First-principles data

crystal & space group & functional & result & experiment \\
\hline
NaMo3Te3 & P63/m & a learned potential, quasi-harmonic to first order, on a structure that the potential relaxed and DFT didn't & MLIP-predicted CLTE at T = 300 K, averaged over the three axes 17.0 ppm/°C; Grüneisen γ (300 K, ML potential) 1.11; thermal pressure coefficient αK_T at 300 K (MLIP) 1.83 MPa/K; a-axis CTE at 300 K (MLIP) 21.5 ppm/°C; coefficient of thermal expansion in the b direction at 300 K calculated with a machine learning interatomic potential 21.5 ppm/°C; MLIP-predicted c-axis CTE at 300 K 8.1 ppm/°C & - \\
NaPdIn$_{4}$ & Pmma & a learned potential, quasi-harmonic to first order, on a structure that the potential relaxed and DFT didn't & MLIP-predicted CLTE at T = 300 K, averaged over the three axes 24.0 ppm/°C; Grüneisen γ (300 K, ML potential) 2.08; thermal pressure coefficient αK_T at 300 K (MLIP) 3.68 MPa/K; a-axis CTE at 300 K (MLIP) 22.0 ppm/°C; coefficient of thermal expansion in the b direction at 300 K calculated with a machine learning interatomic potential 26.3 ppm/°C; MLIP-predicted c-axis CTE at 300 K 23.6 ppm/°C & - \\
Tm4IrHg3 & Im-3m & a learned potential, quasi-harmonic to first order, on a structure that the potential relaxed and DFT didn't & MLIP-predicted CLTE at T = 300 K, averaged over the three axes 14.8 ppm/°C; mean linear thermal expansion coefficient from 300 to 1000 K predicted by a machine-learning potential 14.9 ppm/°C; Grüneisen γ (300 K, ML potential) 2.25; thermal pressure coefficient αK_T at 300 K (MLIP) 4.12 MPa/K; a-axis CTE at 300 K (MLIP) 14.8 ppm/°C; coefficient of thermal expansion in the b direction at 300 K calculated with a machine learning interatomic potential 14.8 ppm/°C & - \\
Ti2AlC MAX phase & P63/mmc & a learned potential, quasi-harmonic to first order, on a structure that the potential relaxed and DFT didn't & MLIP-predicted CLTE at T = 300 K, averaged over the three axes 6.9 ppm/°C; mean linear thermal expansion coefficient from 300 to 1000 K predicted by a machine-learning potential 8.1 ppm/°C; Grüneisen γ (300 K, ML potential) 1.26; thermal pressure coefficient αK_T at 300 K (MLIP) 2.93 MPa/K; a-axis CTE at 300 K (MLIP) 6.8 ppm/°C; coefficient of thermal expansion in the b direction at 300 K calculated with a machine learning interatomic potential 6.8 ppm/°C & linear thermal expansion coefficient = 8.7 10⁻⁶/K, linear thermal expansion coefficient = 8.2 10⁻⁶/K (polycrystal, 298 to 1573 K, dilatometry) \\
NbSiAs & P4/nmm & PET-OMAD, quasi-harmonic to first order (on a structure that the potential relaxed and DFT didn't) & MLIP-predicted CLTE at T = 300 K, averaged over the three axes 10.0 ppm/°C; mean linear thermal expansion coefficient from 300 to 1000 K predicted by a machine-learning potential 10.8 ppm/°C; Grüneisen γ (300 K, ML potential) 1.84; a-axis CTE at 300 K (MLIP) 10.5 ppm/°C; coefficient of thermal expansion in the b direction at 300 K calculated with a machine learning interatomic potential 10.5 ppm/°C; MLIP-predicted c-axis CTE at 300 K 9.0 ppm/°C & - \\
CaCu$_{2}$Si$_{2}$ & I4/mmm & PET-OMAD, quasi-harmonic to first order (on a structure that the potential relaxed and DFT didn't) & MLIP-predicted CLTE at T = 300 K, averaged over the three axes 15.9 ppm/°C; a-axis CTE at 300 K (MLIP) 29.7 ppm/°C; coefficient of thermal expansion in the b direction at 300 K calculated with a machine learning interatomic potential 29.7 ppm/°C; MLIP-predicted c-axis CTE at 300 K -11.6 ppm/°C & - \\
MgTcP & P4/nmm & a learned potential, quasi-harmonic to first order, on a structure that the potential relaxed and DFT didn't & MLIP-predicted CLTE at T = 300 K, averaged over the three axes 7.4 ppm/°C; mean linear thermal expansion coefficient from 300 to 1000 K predicted by a machine-learning potential 8.1 ppm/°C; Grüneisen γ (300 K, ML potential) 1.27; thermal pressure coefficient αK_T at 300 K (MLIP) 2.91 MPa/K; a-axis CTE at 300 K (MLIP) 4.1 ppm/°C; coefficient of thermal expansion in the b direction at 300 K calculated with a machine learning interatomic potential 4.1 ppm/°C & - \\
Be$_{2}$V$_{3}$F$_{13}$ & R-3m & PET-OMat, quasi-harmonic to first order (on a structure that the potential relaxed and DFT didn't) & MLIP-predicted CLTE at T = 300 K, averaged over the three axes 0.4 ppm/°C; mean linear thermal expansion coefficient from 300 to 1000 K predicted by a machine-learning potential 2.6 ppm/°C; a-axis CTE at 300 K (MLIP) 2.2 ppm/°C; coefficient of thermal expansion in the b direction at 300 K calculated with a machine learning interatomic potential 2.2 ppm/°C; MLIP-predicted c-axis CTE at 300 K -3.4 ppm/°C & - \\
MgSn$_{2}$F$_{6}$ & C2/c & a learned potential, quasi-harmonic to first order, on a structure that the potential relaxed and DFT didn't & MLIP-predicted CLTE at T = 300 K, averaged over the three axes 29.2 ppm/°C; Grüneisen γ (300 K, ML potential) 0.50; thermal pressure coefficient αK_T at 300 K (MLIP) 0.90 MPa/K & - \\
ScNi$_{4}$H$_{4}$ & I4/m & PET-OMAD, quasi-harmonic to first order (on a structure that the potential relaxed and DFT didn't) & MLIP-predicted CLTE at T = 300 K, averaged over the three axes 23.7 ppm/°C; Grüneisen γ (300 K, ML potential) 2.72; a-axis CTE at 300 K (MLIP) 22.3 ppm/°C; coefficient of thermal expansion in the b direction at 300 K calculated with a machine learning interatomic potential 22.3 ppm/°C; MLIP-predicted c-axis CTE at 300 K 26.5 ppm/°C & - \\
CaY$_{2}$Te$_{4}$ & C2/m & a learned potential, quasi-harmonic to first order, on a structure that the potential relaxed and DFT didn't & MLIP-predicted CLTE at T = 300 K, averaged over the three axes 12.5 ppm/°C; mean linear thermal expansion coefficient from 300 to 1000 K predicted by a machine-learning potential 12.8 ppm/°C; Grüneisen γ (300 K, ML potential) 0.95; thermal pressure coefficient αK_T at 300 K (MLIP) 1.12 MPa/K & - \\
Ti$_{2}$WGe$_{2}$ & P4/mbm & a learned potential, quasi-harmonic to first order, on a structure that the potential relaxed and DFT didn't & MLIP-predicted CLTE at T = 300 K, averaged over the three axes 8.7 ppm/°C; mean linear thermal expansion coefficient from 300 to 1000 K predicted by a machine-learning potential 9.3 ppm/°C; Grüneisen γ (300 K, ML potential) 1.75; thermal pressure coefficient αK_T at 300 K (MLIP) 4.29 MPa/K; a-axis CTE at 300 K (MLIP) 6.5 ppm/°C; coefficient of thermal expansion in the b direction at 300 K calculated with a machine learning interatomic potential 6.5 ppm/°C & - \\